Simulation summary

DFT (r2SCAN) gives YbPdGe (space group Imm2) an energy above hull (E_hull) of 8 meV atom⁻¹, a cohesive energy of the solid of 4.26 eV atom⁻¹, a density of states at the Fermi level of 1.23 per eV per atom, an unrenormalized Sommerfeld coefficient γ0 of 8.67 mJ/(mol K²), a density ρ of 10.12 g/cm3 and a spin-orbit-corrected formation energy per atom of -0.943 eV atom⁻¹. Measurements on it find a Sommerfeld coefficient of 150 mJ/(mol K²) (in the ferromagnetic state). DFT (r2SCAN) gives Mg2Al (space group Cmcm, orthorhombic) an energy above hull (E_hull) of 41 meV atom⁻¹, a cohesive energy of the solid of 2.31 eV atom⁻¹, a density of states at the Fermi level of 0.43 per eV per atom, an unrenormalized Sommerfeld coefficient γ0 of 3.06 mJ/(mol K²) and a density ρ of 2.09 g/cm3. DFT (r2SCAN) predicts that Cu3Pt3S8 (space group R-3m, rhombohedral) has an energy above hull (E_hull) of 8 meV atom⁻¹, a cohesive energy of the solid of 4.13 eV atom⁻¹, a density of states at the Fermi level of 0.21 per eV per atom, an unrenormalized Sommerfeld coefficient γ0 of 6.9 mJ/(mol K²), a density ρ of 6.78 g/cm3 and a spin-orbit-corrected formation energy per atom of -0.394 eV atom⁻¹. DFT (r2SCAN) gives TiNiRhAu (space group Pmmm) an energy above hull (E_hull) of 19 meV atom⁻¹, a cohesive energy of the solid of 5.06 eV atom⁻¹, a density of states at the Fermi level of 0.15 per eV per atom, an unrenormalized Sommerfeld coefficient γ0 of 1.44 mJ/(mol K²), a density ρ of 12.07 g/cm3 and a spin-orbit-corrected formation energy per atom of -0.533 eV atom⁻¹. DFT (r2SCAN) predicts that TiNbSn (space group I4/mmm, tetragonal) has an energy above hull (E_hull) of 40 meV atom⁻¹, a cohesive energy of the solid of 5.08 eV atom⁻¹, a density of states at the Fermi level of 0.59 per eV per atom, an unrenormalized Sommerfeld coefficient γ0 of 4.17 mJ/(mol K²), a density ρ of 7.36 g/cm3 and a spin-orbit-corrected formation energy per atom of -0.291 eV atom⁻¹. DFT (r2SCAN) gives NiIr2 (space group Pnma, orthorhombic) an energy above hull (E_hull) of 71 meV atom⁻¹, a cohesive energy of the solid of 6.24 eV atom⁻¹, a density of states at the Fermi level of 1.13 per eV per atom, an unrenormalized Sommerfeld coefficient γ0 of 8.01 mJ/(mol K²), a density ρ of 18.63 g/cm3 and a spin-orbit-corrected formation energy per atom of 0.040 eV atom⁻¹. DFT (r2SCAN) predicts that Ba2IrPd3Sn4 (space group P-4m2, tetragonal) has an energy above hull (E_hull) of 19 meV atom⁻¹, a cohesive energy of the solid of 4.33 eV atom⁻¹, a density of states at the Fermi level of 0.53 per eV per atom, an unrenormalized Sommerfeld coefficient γ0 of 12.4 mJ/(mol K²), a density ρ of 8.65 g/cm3 and a spin-orbit-corrected formation energy per atom of -0.666 eV atom⁻¹. DFT (r2SCAN) predicts that Cu3Ag (space group R-3m, rhombohedral) has an energy above hull (E_hull) of 114 meV atom⁻¹, a cohesive energy of the solid of 3.52 eV atom⁻¹, a density of states at the Fermi level of 0.28 per eV per atom, an unrenormalized Sommerfeld coefficient γ0 of 2.60 mJ/(mol K²) and a density ρ of 9.47 g/cm3. DFT (r2SCAN) predicts that ZnGa3Al2 (space group P-1, triclinic) has an energy above hull (E_hull) of 113 meV atom⁻¹, a cohesive energy of the solid of 2.75 eV atom⁻¹, a density of states at the Fermi level of 0.34 per eV per atom, an unrenormalized Sommerfeld coefficient γ0 of 4.86 mJ/(mol K²) and a density ρ of 5.41 g/cm3. DFT (r2SCAN) gives La3AgZn8 (space group R3m, rhombohedral) an energy above hull (E_hull) of 108 meV atom⁻¹, a cohesive energy of the solid of 2.47 eV atom⁻¹, a density of states at the Fermi level of 0.46 per eV per atom, an unrenormalized Sommerfeld coefficient γ0 of 13.1 mJ/(mol K²) and a density ρ of 7.31 g/cm3. DFT (r2SCAN) predicts that CaBi2RhO6 (space group P21/c) has an energy above hull (E_hull) of 40 meV atom⁻¹, a cohesive energy of the solid of 4.48 eV atom⁻¹, a density of states at the Fermi level of 0.24 per eV per atom, an unrenormalized Sommerfeld coefficient γ0 of 5.5 mJ/(mol K²), a density ρ of 7.96 g/cm3 and a spin-orbit-corrected formation energy per atom of -1.483 eV atom⁻¹. DFT (r2SCAN) predicts that VCr3Al (space group Cm, monoclinic) has an energy above hull (E_hull) of 58 meV atom⁻¹, a cohesive energy of the solid of 3.84 eV atom⁻¹, a density of states at the Fermi level of 0.63 per eV per atom, an unrenormalized Sommerfeld coefficient γ0 of 7.45 mJ/(mol K²) and a density ρ of 5.78 g/cm3.